Simulation summary

Task: estimate the MGGAC result for GaAl2As3 (space group P3m1) (+2.4% biaxial strain in the (0001) plane).
Answer: calculated smallest direct gap 1.962 eV

Q: What does HISS give for ordered Hg0.25Cd0.75S0.75Se0.25 (space group R3m)?
A: The calculated smallest direct gap is 1.577 eV.

Task: estimate the DFT (PBEsol) result for orthorhombic perovskite potassium metaniobate (+4.5% shear strain between [001] and [100]) (remark: doubtful: the cells may differ in a second way, such as a distortion that only some of them made, so their differences needn't come from the stated change).
Answer: calculated smallest direct gap 2.889 eV

Task: estimate the GW (G0W0@PBEsol) result for ordered Mg0.5Cd0.25Zn0.25Te (space group Cm).
Answer: calculated smallest direct gap 2.321 eV

Q: What does QSGW give for antiperovskite Ca3SnO (space group Pm-3m) (+1.5% biaxial strain in the (110) plane)?
A: The calculated smallest direct gap is 0.777 eV.

Task: estimate the HSE06 hybrid DFT result for aluminium tetraoxycarbide (space group Cmc21) (-1% uniaxial strain along [100]).
Answer: calculated smallest direct gap 5.374 eV, median energy of the optical transitions 10.93 eV, energy relative to the unstrained cell 0.931 meV/atom and uniaxial stress, positive in tension -2.329 GPa

Q: What does HSE06+D3 give for CdI2-type calcium diiodide (space group P-3m1)?
A: The calculated smallest direct gap is 5.199 eV and the hole mass (harmonic mean over directions) is 0.871 m_e.

Task: estimate the PBE0-1/3 result for Mg5ZnO6 (space group P-6m2).
Answer: calculated smallest direct gap 6.091 eV and median energy of the optical transitions 13.99 eV

Q: What does DFT-LDA give for SrSiO3 (space group Pm-3m) (-1% biaxial strain in the (001) plane)?
A: The calculated smallest direct gap is 4.039 eV.

Q: What does HSE06 hybrid DFT give for ordered Mg0.6Zn0.4O (space group Immm)?
A: The calculated smallest direct gap is 4.841 eV.

Q: What does HISS give for In2GaAsSb2 (space group P-4m2) (at 8 GPa)?
A: The calculated smallest direct gap is 1.086 eV.

Q: What does r²SCAN+D3(BJ) give for gallium monosulfide (space group R-3m) (-1% biaxial strain in the (10-10) plane)?
A: The calculated smallest direct gap is 2.106 eV.
As measured, GaS (3-layer polytype, R-3m) has a band gap of 2.55 eV (film, room-temperature photoluminescence).

Task: estimate the M06-2X result for ordered Ga0.125Al0.875P0.25As0.75 (space group Pm) (+2% biaxial strain in the (100) plane).
Answer: calculated smallest direct gap 4.002 eV

Task: estimate the TASK result for AlB2N3 (space group P63mc) (at 4 GPa).
Answer: calculated smallest direct gap 6.527 eV

Q: What does PBEsol+D3 give for Au3Cu3P2S8 (space group P1)?
A: The calculated smallest direct gap is 1.733 eV.

Q: What does N12-SX give for BeCdO2 (space group I-42d)?
A: The calculated smallest direct gap is 3.108 eV.

Q: What does r²SCAN0 give for YSc4InN6 (space group P-3m1)?
A: The calculated smallest direct gap is 3.286 eV.

Q: What does DD-RSH-CAM give for ferroelectric orthorhombic hafnium(IV) oxide (-3% uniaxial strain along [010], other dimensions held)?
A: The calculated smallest direct gap is 7.202 eV.
In the lab, unstrained HfO2 (monoclinic, P21/c) shows a smallest direct gap of 5.61 eV (powder, 300 K, diffuse reflectance).

Q: What does TASK give for CdB2SiO6 (space group R-3)?
A: The calculated smallest direct gap is 6.441 eV.

Task: estimate the HSE03 result for SiGe5O12 (space group Cm) (at 6 GPa).
Answer: calculated smallest direct gap 5.488 eV

Q: What does HSE06 hybrid DFT give for Ge4SSe2Te (space group Pm) (+3% shear strain between [010] and [100])?
A: The calculated smallest direct gap is 1.165 eV.

Task: estimate the r²SCAN+D4 result for MgCd4Se5 (space group R3m).
Answer: calculated smallest direct gap 1.321 eV

Task: estimate the B1WC result for CsRbK2BeAs2 (space group R3m).
Answer: calculated smallest direct gap 1.709 eV

Task: estimate the ωB97X result for Bi3SbS3Te3 (space group Pm) (-2.4% uniaxial strain along [010]).
Answer: calculated smallest direct gap 4.822 eV

Q: What does HSE12s give for SrCaNCl (space group R-3m)?
A: The calculated smallest direct gap is 3.212 eV.

Task: estimate the sX-LDA result for a (11-20) slab of ordered SrAuP0.5As0.5 (space group P-6m2) (11.0 Å film).
Answer: calculated smallest direct gap 0.238 eV

Q: What does HSE06 hybrid DFT give for Cu2GeSSe2 (space group Cmc21)?
A: The calculated smallest direct gap is 1.122 eV.

Q: What does r2SCAN meta-GGA give for Al5Ga2P6As (space group R3m) (at 1 GPa)?
A: The calculated smallest direct gap is 2.259 eV.

Q: What does HSE06 hybrid DFT give for ordered Sr0.5Ca0.5O (space group I41/amd)?
A: The calculated smallest direct gap is 5.016 eV.

Task: estimate the DD-PBE0 result for dipotassium ditelluride (space group Pbam) (-0.8% biaxial strain in the (001) plane).
Answer: calculated smallest direct gap 1.777 eV

Task: estimate the r²SCAN+rVV10 result for an atomically thin sheet of Te2Se (two layers, turned 180°, Te over Te).
Answer: calculated smallest direct gap 0.778 eV

Q: What does DFT (PBEsol) give for spinel Ge2SiN4 (+3% biaxial strain in the (111) plane, other dimensions held)?
A: The calculated smallest direct gap is 1.266 eV.